DFT-r2SCAN gives Fe<sub>6</sub>Rh<sub>5</sub>Pt in No. 10 an E<sub>form</sub> of -0.22 eV atom⁻¹.
DFT-r2SCAN predicts that NbAuSn<sub>2</sub> in No. 1 has a ρ of 9.85 g/cm^3, a decomposition energy (negative if stable) of 73 meV per atom, an atomization energy per atom of 4.17 eV atom⁻¹ and a density of states at the Fermi level of 0.43 per eV per atom.
DFT-r2SCAN predicts that Sr<sub>2</sub>MgWO<sub>6</sub> (strontium magnesium tungstate) in No. 87 has a temperature coefficient of the valence band edge at room temperature (fixed lattice) of 0.30 meV/K, a zero-point shift ΔE<sub>VBM</sub> without lattice expansion of 289 meV and a valence band edge shift at room temperature (fixed lattice) of 332 meV.
DFT-r2SCAN predicts that silver-site titanium (TiAg) in orthorhombic AgCNS (1 in 8) has a M<sub>tot</sub> per cell of 1 μ_B and a largest single-site spin moment (m<sub>max</sub>) of 1.224 μ_B.
DFT-r2SCAN predicts that Pr<sub>2</sub>ZnGe<sub>4</sub> in No. 62 has a ⟨ε<sub>2</sub>^inter⟩ (λ = 800–2500 nm) of 41.0, an average 700–1350 nm optical absorption per particle volume for a small spherical nanoparticle in water of 4.1 μm² per μm³ and an average 400–700 nm optical absorption per particle volume for a small spherical nanoparticle in water of 13.0 μm² per μm³.
DFT-HSE06 gives Zr<sub>2</sub>TiN in No. 194 a DOS within ~0.2 eV of E<sub>F</sub> of 0.460 states/eV per atom.
DFT-r2SCAN predicts that La<sub>6</sub>PtZn<sub>5</sub> in No. 65 has a hyperbolic bandwidth of 0.00 eV and a mean imaginary part of the interband dielectric function from 800 to 2500 nm of 38.
r2SCAN with spin–orbit coupling gives n-type conduction in AgAlSe<sub>2</sub> (silver aluminium diselenide) in No. 84 a highest power factor normalised by the relaxation time at room temperature of 9.4 ×10¹⁰ W/(m K² s), a highest power factor normalised by the relaxation time at 600 K of 28 ×10¹⁰ W/(m K² s) and a highest power factor normalised by the relaxation time at 900 K of 50 ×10¹⁰ W/(m K² s).
DFT-PBEsol gives CdHg3MgSe5 in C2221 a total energy with respect to the Imm2-ordered phase of 1.295 meV per atom.
DFT-r2SCAN gives TiTaC in No. 156 an intensity reflection coefficient at 450 nm of 45 %, an intensity reflection coefficient at 550 nm of 48 %, an intensity reflection coefficient at 633 nm of 48 % and an intensity reflection coefficient at 650 nm of 48 %.
DFT-r2SCAN predicts that GaN(000-1) covered by NbGa<sub>3</sub> has an interfacial energy of 1.26 J m-2.
DFT-r2SCAN gives FeCo<sub>7</sub> in No. 123 a magnetisation μ<sub>0M</sub> of 2.13 T and a spin polarization P at the Fermi energy of -70 %.
r2SCAN+rVV10 with HSE06 band edges gives vanadium-site silicon (Si<sub>V</sub>) in V<sub>2</sub>O<sub>5</sub> (divanadium pentoxide) in No. 12 a (0/-1) level relative to the valence band maximum of 1.80 eV and a (0/-1) level's depth below the conduction band minimum of 1.33 eV.
DFT-HSE06 gives LiScIrP in F-43m (remark: doubtful: it includes the strain energy of another functional's geometry) an E<sub>form</sub> of -0.91 eV atom⁻¹.
DFT-HSE06 gives Na<sub>2</sub>Ca<sub>2</sub>F<sub>7</sub> in No. 115 a calculated band-gap energy of 1.79 eV.
DFT-r2SCAN gives a Mn<sub>3</sub>C<sub>2</sub>(01-12) slab in No. 167 a workfunction of 4.14 eV.
DFT-r2SCAN gives Li4NbO4 in I4/m a hyperbolic bandwidth of 3.04 eV and a mean imaginary part of the interband dielectric function from 800 to 2500 nm of 0.00.
DFT-r2SCAN gives NdRuSi<sub>2</sub> in No. 11 an average volume per atom of 18.5 Å³ per atom. Experimentally, NdRuSi2 (P21/m) has a volume of 18.17 Å³/atom (diffraction).
DFT-HSE06 gives AgCuAl<sub>2</sub>Te<sub>4</sub> in No. 121 a calculated minimum direct band gap of 1.49 eV, a ρ of 5.25 g/cm^3 and a decomposition energy (negative if stable) of 24 meV per atom.
DFT-r2SCAN gives HfTiSbAs in No. 187 a Hf 5d orbital occupancy per atom of 3.2, an occupied Hf 5d band centre relative to E<sub>F</sub> of -3.06 eV, a Ti 3d orbital occupancy per atom of 3.0, an occupied Ti 3d band centre relative to E<sub>F</sub> of -2.16 eV, a Sb 5s orbital occupancy per atom of 1.5 and an occupied Sb 5s band centre relative to E<sub>F</sub> of -9.93 eV.
DFT-r2SCAN predicts that CoNi<sub>2</sub>Ge<sub>2</sub> in No. 11 has an E<sub>form</sub> of -0.19 eV atom⁻¹.
DFT-r2SCAN gives MgTaCo<sub>4</sub> in No. 216 an intensity reflection coefficient at 450 nm of 55 %, an intensity reflection coefficient at 550 nm of 55 %, an intensity reflection coefficient at 633 nm of 59 % and an intensity reflection coefficient at 650 nm of 60 %.
DFT-r2SCAN predicts that Cs<sub>2</sub>GaH<sub>3</sub>P<sub>4</sub>O<sub>14</sub> in No. 14 has an elastic stiffness constant C<sub>11</sub> of 69.6 GPa, an elastic stiffness constant C<sub>12</sub> of 16.2 GPa, an elastic stiffness constant C<sub>13</sub> of 15.2 GPa, an elastic stiffness constant C<sub>22</sub> of 61.6 GPa, an elastic stiffness constant C<sub>23</sub> of 25.3 GPa and an elastic stiffness constant C<sub>33</sub> of 38.3 GPa.
DFT-r2SCAN predicts that Ba5SrIn6 in Immm has a plasma frequency of 1.18 eV, a root-mean-square Fermi velocity of 3.25 ×10⁵ m/s, a ρλ of 128 ×10⁻¹⁶ Ω m², an ω<sub>p</sub>,min of 1.13 eV, an ω<sub>p</sub>,max of 1.26 eV and an electrical resistivity times electron mean free path (ρ·λ) for transport along the best axis of 112 ×10⁻¹⁶ Ω m².